Computed values

According to r2SCAN+rVV10, the (110) surface of CsI2 in I4/mmm has a surface formation energy of 0.13 J/m². According to r2SCAN+rVV10, Ra4RhI4 in C2/m has a distance between the nearest radium and rhodium atoms of 3.03 Å and a distance between the nearest radium and iodine atoms of 3.58 Å. At the r2SCAN+rVV10 level, C2/m Nb6C5(11-1) on F-43m InP(110) shows a d_min (film–substrate) of 2.49 Å and an interface dipole of -1.10 eV. At the hybrid DFT (HSE06) level, the C interstitial (C_i) in La20Al20O60 glass (averaged over sites) (remark: this method failed its lab check; a learned potential made the glass) shows a (2+/-) defect level above the top of the valence band of 3.57 eV, a (2+/-) defect level below the bottom of the conduction band of 1.70 eV, a (-/4-) defect level above the top of the valence band of 3.95 eV, a (-/4-) defect level below the bottom of the conduction band of 1.32 eV, a (2+/4-) defect level above the top of the valence band of 3.76 eV and a (2+/4-) defect level below the bottom of the conduction band of 1.51 eV. Experimentally, CaCO3 (R-3c) has a volume of 12.14 Å³/atom (diffraction). At the vdW-DF-cx level, CaCO3 in R32 shows a volume per atom of 12.5 Å3/atom. According to DFT (r2SCAN), Ba2YTaO6 in Fm-3m (remark: has imaginary modes) has an electronic contribution to the dielectric constant of 4.26, a refractive index of 2.06, an optical birefringence of 0.000, an electronic zero-frequency reflectivity R(0) of 0.120, an electronic polarizability of 18.8 Å³ per formula unit and an ωLO,max of 699 1/cm. According to DFT (r2SCAN), the strontium calcium rhodium oxide Sr7CaRh2O12 in R32 has a volume per atom of 14.4 Å3/atom. According to r2SCAN+U, MgMn2(BO3)2 in R3 has a volume per atom of 10.0 Å3/atom.